Calculated properties

formula & symmetry & system & theory & remark & result & expt. \\
\hline
LiGeTaO₅ & C2/c & - & r²SCAN & - & volumetric mass density 5.64 g/cm3; formation energy with respect to competing phases 8 meV atom⁻¹; cohesive energy per atom 5.97 eV/atom & - \\
TaMoB4 & P6/mmm & - & r²SCAN & - & enthalpy of formation -0.5 eV/atom & - \\
Ir₃As₂P₄ & P2₁/c & - & r²SCAN & - & bulk elastic modulus 194 GPa & - \\
HoPd₂Pb & Pmmn & - & r²SCAN & - & volumetric mass density 12.28 g/cm3; formation energy with respect to competing phases 17 meV atom⁻¹; N(EF) 0.45 per eV per atom & - \\
L1₁-ordered PtCu & - & - & GGA-PBE & - & volume 14 A^3/atom & - \\
KBiMn2O6 & Ima2 & - & GGA-PBE & - & volumetric mass density 5.95 g/cm3; formation energy with respect to competing phases 188 meV atom⁻¹; cohesive energy per atom 4.42 eV/atom; N(EF) 0.49 per eV per atom & - \\
LiCdP & Pnma & - & r²SCAN & - & volumetric mass density 4.43 g/cm3; formation energy with respect to competing phases 103 meV atom⁻¹; cohesive energy per atom 2.48 eV/atom & - \\
(311) rocksalt CsCl surface & Fm-3m & - & r2SCAN+rVV10 & - & γ_surf 0.3 J m-2 & - \\
cubic AlAs & - & +1.5% uniaxial strain along [001] & GFN1-xTB (tight binding) & - & lowest zone-center optical phonon frequency (negative if imaginary) 334.5 cm-1 & - \\
In₅N₃ & P3m1 & - & r2SCAN+rVV10 & - & volumetric mass density 6.98 g/cm3; cohesive energy per atom 3.52 eV/atom; N(EF) 0.176 per eV per atom & - \\
cubic BAs & - & +2.4% biaxial strain in the (111) plane & r²SCAN & - & electron effective mass m* 0.31 m_0 & - \\
KRbFBr & Pmmm & - & TPSS & - & calculated direct gap Eg,dir 5.022 eV & - \\
ordered SrI₀.₅Cl₁.₅ & Pn-3m & - & HSE & - & calculated bandgap energy 5.6 eV & - \\
RhSCl & F-43m & - & r2SCAN+rVV10 & - & enthalpy of formation -0.8 eV/atom & - \\
ZrRhSb & F-43m & - & r2SCAN+rVV10, harmonic & - & single-axis r.m.s. atomic displacement √⟨u²⟩ of Sb at T = 298 K (r2SCAN with van der Waals correction) 0.0637 Å & - \\
TiVB₄ & I-4m2 & - & r²SCAN & - & magnetization M 0.0 Bohr magnetons per atom & - \\
Ba₃Y₂Fe₃O₁₂ & R3 & - & r2SCAN+U & - & enthalpy of formation -2.5 eV/atom & - \\
hcp Hf & P63/mmc & at 1.5 GPa & GGA-PBE & without LO-TO splitting & highest phonon wavenumber at q = 0 (without LO–TO splitting) 102 cm-1 & - \\
geikielite (MgTiO₃) & R-3 & - & PET-OMat-S (machine-learned potential) & - & average κL at 300 K 8.909 W/mK; in-plane (⊥ c) lattice thermal conductivity at 300 K 9.119 W/mK; lattice thermal conductivity κL along c at 300 K 8.488 W/mK; κl,avg (300 K, no isotope scattering) 8.990 W/mK & thermal conductivity = 6.7 W/(m K) (ceramic, 298 K, 1.7% porosity), thermal conductivity = 7.53 W/(m K) (commercial dielectric ceramic grade) \\
rock-salt CsF & Fm-3m & - & GGA-PBEsol & without LO-TO splitting & highest phonon wavenumber at q = 0 (without LO–TO splitting) 119 cm-1 & CsF (Fm-3m): highest zone-centre phonon = 127 cm⁻¹ (film, far-infrared transmission) \\
PdNb2S6 & C2/m & sheet, 2 layers & vdW-DF-cx & - & cleaving energy 0.4 J m-2 & - \\
zincblende BP & - & at 12 GPa & GGA-PBEsol & - & lattice parameter along the a axis 4.427 Å; volumetric mass density 3.199 g/cm3; average distance from each atom to its closest neighbor 1.917 Å; shortest B nearest-neighbour distance 1.917 Å; d_max from B to its first coordination shell 1.917 Å; volume change -6.110 % & BP (cubic, F-43m) at ambient pressure: density = 2.97 g/cm³; BP (zincblende, F-43m) at ambient pressure: a = 4.538 Å (298 K) \\
Mn₂C & P-31m & - & r²SCAN & - & volumetric mass density 6.50 g/cm3; formation energy with respect to competing phases 37 meV atom⁻¹; cohesive energy per atom 4.73 eV/atom; N(EF) 0.58 per eV per atom & - \\
CsNa(BF4)2 & R-3 & - & r²SCAN & without LO-TO splitting & highest phonon wavenumber at q = 0 (without LO–TO splitting) 1095 cm-1 & - \\